Calculated properties

KV(HPO3)2 in Cmc21; r2SCAN+U; bulk over shear modulus: 1.88; longitudinal sound speed: 5.87 km/s; transverse sound speed: 3.27 km/s; mean sound speed: 3.65 km/s; Debye temperature: 467 K; minimum lattice thermal conductivity: 1.3 W/(m K)
maricite-type AgMnVO4; r2SCAN+U; mean Bader basin volume (Ag): 17.5 Å³; mean Bader basin volume (Mn): 10.1 Å³; mean Bader basin volume (V): 7.3 Å³; mean Bader basin volume (O): 13.2 Å³
LaScP in I4/mmm, Mg-for-Sc substitution, sublattice concentration 1/10; DFT-PBEsol; density of states within about 0.4 eV of the Fermi level: 1.124 states/eV per atom
Li4RhGeO6 in C2; r2SCAN shifted to the HSE06 gap; refractive index at 589 nm (along b): 2.58; refractive index at 589 nm (at 9° from a): 1.69; refractive index at 589 nm (nearly perpendicular to the ab plane): 2.28
Rh(111)/TiO2(110) (brookite structure) stack; r2SCAN+rVV10 with HSE06 band edges; electron barrier: 0.651 eV [experiment: Rh on TiO2 (rutile): Schottky barrier for electrons = 0 eV (n-type, in hydrogen atmosphere)]
La3YS6 in R-3; r2SCAN and r2SCAN+rVV10; electronic permittivity: 5.34; ionic permittivity: 7.67; refractive index: 2.31; birefringence: 0.062; reflectance below the gap: 0.157; electronic polarisability: 40.6 Å³ per formula unit
LaZn3Ge2 in C2/m; DFT-r2SCAN; colour CIELAB (L*): 80; colour CIELAB (a*): 2; colour CIELAB (b*): 0.00; colour CIELAB (C*): 2
(11-20) α-Fe2O3 surface, 4.7 Å thin film; DFT-r2SCAN; surface ionization energy: 5.79 eV [experiment: Fe2O3 (hematite (alpha, corundum type), R-3c): surface ionisation energy = 6.6 eV (film, photoelectron spectroscopy)]
Cs8Sb2Po in Immm; r2SCAN+rVV10; electrons per atom (filled shells, Cs 5p): 6.0; band centre from the valence band top (filled shells, Cs 5p): -10.04 eV; electrons per atom (filled shells, Sb 5s): 1.8; band centre from the valence band top (filled shells, Sb 5s): -7.11 eV; electrons per atom (filled shells, Sb 5p): 4.8; band centre from the valence band top (filled shells, Sb 5p): -0.35 eV
LaCe2Fe3Ge9 in Fmm2; DFT-r2SCAN; lattice constant a: 6.063 Å; lattice constant b: 18.20 Å; lattice constant c: 9.909 Å; density: 7.537 g/cm³; mean distance to the nearest neighbour: 2.441 Å; shortest distance from Ge to its first shell of neighbours: 2.245 Å
Ge(NH2)2F2 in C2/m; r2SCAN+rVV10 shifted to the HSE06 gap; refractive index at 589 nm (nearly perpendicular to the ab plane): 1.62; refractive index at 589 nm (at 3° from a): 1.63; refractive index at 589 nm (along b): 1.69
Sr4P2Se in Fd-3m; r2SCAN+rVV10; gap slope with pressure: 7.0 meV/GPa; calculated gap slope with log volume: -0.24 eV; calculated least direct gap slope with log volume: -0.31 eV; hydrostatic bulk modulus: 34.9 GPa
PtSiS in P213; r2SCAN+D4; calculated least direct gap: 1.85 eV
Ag2SnGeSe4 in Pmn21; r2SCAN+rVV10; energy above hull: 37 meV/atom; cohesive energy: 3.34 eV/atom; density: 5.75 g/cm³; formation energy with spin-orbit coupling: -0.254 eV/atom
CaZn2(OH)6·2H2O in P21/c; DFT-r2SCAN; field gradient Vzz (Ca): -1.37 ×10²¹ V/m²; field gradient's asymmetry (Ca): 0.43; quadrupole coupling size (Ca): 1.35 MHz; highest NQR line (Ca): 0.283 MHz; field gradient Vzz (Zn): -3.05 ×10²¹ V/m²; field gradient's asymmetry (Zn): 0.53
Be4FeSn in F-43m; PET-OMat-S (machine-learned potential); volume: 10.1 Å³/atom
Sc3In2Al2N7 in R-3m, (0001) in-plane biaxial strain of -2%; DFT-HSE06; calculated smallest direct gap: 2.155 eV; energy relative to the unstrained cell: 14.85 meV/atom; mean in-plane stress, positive in tension: -11.45 GPa
Co2AlSi2 in P-3m1, dilute solid solution of rhodium; DFT-r2SCAN (remark: it replaces Co); heat of solution at saturation: 0.84 eV; change of volume: 6.3 Å³ per solute atom
YMg3Ir in P21/m; DFT-r2SCAN; plasma frequency: 3.98 eV; rms Fermi velocity: 4.86 ×10⁵ m/s; resistivity times mean free path: 16.6 ×10⁻¹⁶ Ω m²; lowest plasma frequency: 3.54 eV; highest plasma frequency: 4.59 eV; resistivity times mean free path along best axis: 12.5 ×10⁻¹⁶ Ω m²
(103) Cs2Cu6S5 surface in I4/mmm; DFT-r2SCAN; surface energy: 0.35 J/m2
SrIr2GaSn in P4/nmm; DFT-r2SCAN; mean Bader basin volume (Sr): 17.9 Å³; mean Bader basin volume (Ir): 25.6 Å³; mean Bader basin volume (Ga): 14.7 Å³; mean Bader basin volume (Sn): 19.6 Å³
CsGaSb2 in Pna21; r2SCAN+rVV10; bulk modulus: 24 GPa
NaHF2 in R-3m; SevenNet-0 (machine-learned potential); volume: 12.3 Å³/atom [experiment: volume = 11.98 Å³/atom (diffraction)]
Ca8Cu in Fm-3m; TPSS (remark: doubtful); density of states within about 0.2 eV of the Fermi level: 1.216 states/eV per atom